HgAl2Te4 (I-4)
functional: PET-OMAD-S (machine-learned potential)
cell volume per atom: 31.6 Å³/atom

nickeline (nickel arsenide), +0.75% axial strain in the [0001] direction
functional: CHGNet 0.3.0 (machine-learned potential)
cell volume per atom: 14.4 Å³/atom
lab value: unstrained NiAs (P63/mmc): volume 14.07 Å³/atom (diffraction)

TlAg2SrTe4 (I4mm)
functional: r2SCAN+rVV10
cell volume per atom: 29.2 Å³/atom

MnNi₂ (#227)
functional: PBE
cell volume per atom: 12.1 Å³/atom

MgGeN₂ (magnesium germanium nitride) (#156), +0.8% (0001) biaxial strain
functional: WC
cell volume per atom: 12.2 Å³/atom

Ge₂Si (#141)
functional: LAK
cell volume per atom: 22.8 Å³/atom

CsAlGeTe3 (Cmcm)
functional: r2SCAN+rVV10
cell volume per atom: 34.6 Å³/atom

Tl2Pd5Se4S2 (C2/m)
functional: r²SCAN
cell volume per atom: 20.9 Å³/atom

Ag10Te4Br3 (Cmcm)
functional: r²SCAN
cell volume per atom: 24.9 Å³/atom
lab value: volume 24.45 Å³/atom (293 K, diffraction)

3R-CuRhO₂
functional: MACE-MPA-0 (machine-learned potential)
cell volume per atom: 12.3 Å³/atom
lab value: volume 11.71 Å³/atom (diffraction)

Cd₄SbI₅ (#8)
functional: r²SCAN
cell volume per atom: 42.5 Å³/atom

TlAsTe₂ (#164)
functional: r2SCAN+rVV10
cell volume per atom: 30.5 Å³/atom

Al₆As₅P (#157)
functional: PBE
cell volume per atom: 23.1 Å³/atom

RbBeSb (#12)
functional: r2SCAN+rVV10
cell volume per atom: 30.9 Å³/atom

CsZnSbTeSe₂ (#36)
functional: r²SCAN
cell volume per atom: 32.9 Å³/atom

tetragonal rutile tin dioxide, +0.75% axial strain in the [100] direction
functional: PBE
cell volume per atom: 12.9 Å³/atom
lab value: unstrained SnO2 (P42/mnm): volume 11.91 Å³/atom (diffraction)